| crystal | symmetry | case | functional | remark | result | measured |
|---|---|---|---|---|---|---|
| amorphous FeZrBP alloy (atomic ratio Fe:Zr:B:P = 66:6:16:12) | - | - | r²SCAN | a learned potential made the glass | density 6.950 g/cm³; formation energy -0.151 eV/atom | - |
| LaGaO2S | P4mm | - | rVV10 | without LO-TO splitting | highest zone-center phonon 443 cm-1 | - |
| Au2Pb/AlGaN2(0001) Schottky junction | - | - | r²SCAN with HSE06 band edges | this method failed its lab check | electron barrier 1.65 eV; hole barrier 2.53 eV | - |
| Na2BiAcF8 | Pmmm | - | r²SCAN | - | quadrupole coupling size (Bi) 58.5 MHz; highest NQR line (Bi) 9.54 MHz; field gradient Vzz (Ac) 7.08 ×10²¹ V/m²; field gradient's asymmetry (Ac) 0.87 | - |
| BaSrAuP | F-43m | hole-type charge carriers | r²SCAN with spin–orbit coupling | The undoped crystal's own electrons and holes change the coefficient by 10 μV/K or more up to 10¹⁹ per cm³ at 900 K, and the second set's often at heavier doping and lower temperature too. Those values hang on the gap, and on giving electrons and holes the same relaxation time. r2SCAN usually makes a gap too narrow. HSE06 gives these bands a gap of 0.91 eV | Seebeck coefficient at 900 K (doping 1e+18 per cm³) 58 μV/K; Seebeck coefficient at 900 K (doping 1e+19 per cm³) 492 μV/K; Seebeck coefficient at 900 K (doping 1e+20 per cm³) 337 μV/K; Seebeck coefficient at 900 K (doping 1e+21 per cm³) 158 μV/K | - |
| Ta2W3S9Se | R3m | - | optB88-vdW | - | density of states within about 0.4 eV of the Fermi level 0.279 states/eV per atom | - |
| bixbyite indium oxide | - | S_i diffusion, q=+2 | HSE06 | this method missed its lab check | migration barrier (in all three dimensions) 1.53 eV | - |
| Sc3AsTe3 | P2_1/m | at 300 kelvin | r²SCAN+rVV10 | - | lattice thermal conductivity 4.4 W/(m K); isotopically pure lattice thermal conductivity 4.5 W/(m K); lattice thermal conductivity in 100 nm grains 2.7 W/(m K); lattice thermal diffusivity 3.0 mm²/s; isochoric heat capacity 1.48 MJ/(m³ K); heat capacity weighted anharmonic linewidth percent of frequency 1.1 | - |
| ordered Sr0.5Ca0.5O2 | C2 | biaxially strained by +3% in the (001) plane, cell otherwise fixed | r²SCAN | - | lowest optical phonon at the zone centre (negative if imaginary) 126.0 cm⁻¹ | - |
| Mn4Sb2O9 | P-3c1 | - | r²SCAN | - | bulk modulus 157 GPa | - |
| Sr3V0.25Ti1.75O7 | I4/mmm | chemically disordered alloy | r²SCAN+U | - | formation energy -3.36 eV/atom | - |
| Pd3Pt | I4/mmm | - | r²SCAN | - | Curie temperature 437 K; mean field temperature 540 K; Curie Weiss temperature 539 K; magnon bandwidth 1010 meV | - |
| Cr2Pd6Au | Fmmm | - | r²SCAN | - | magnetic moment 0.00 μB/atom | - |
| amorphous WTaNi alloy (atomic ratio W:Ta:Ni = 62:27:11) | - | - | r²SCAN | a learned potential made the glass | density 17.214 g/cm³; mean coordination 12.747; mean bond length 2.875 Å; formation energy 0.266 eV/atom | - |
| 4H-SiC | P63mc | -1.5% biaxial strain in the (11-20) plane | GGA-PBEsol | - | lowest optical phonon at the zone centre (negative if imaginary) 185.7 cm⁻¹; mean lattice thermal conductivity at 300 K 482.3 W/(m K); lattice thermal conductivity across the c axis at 300 K 514.2 W/(m K); lattice thermal conductivity along the c axis at 300 K 418.5 W/(m K); mean lattice thermal conductivity at 300 K with a single isotope of each element 548.4 W/(m K) | unstrained SiC (4H, P63mc): thermal conductivity 4.9 W/(cm K) (300 K), thermal conductivity 471 W/(m K) (single crystal, in the basal plane, 300 K, semi-insulating), thermal conductivity 324 W/(m K) (single crystal, along c, 300 K, semi-insulating) |
| rutile NiF2 | P42/mnm | - | r²SCANh | - | volume 11.0 Å³/atom | volume 11.11 Å³/atom (diffraction) |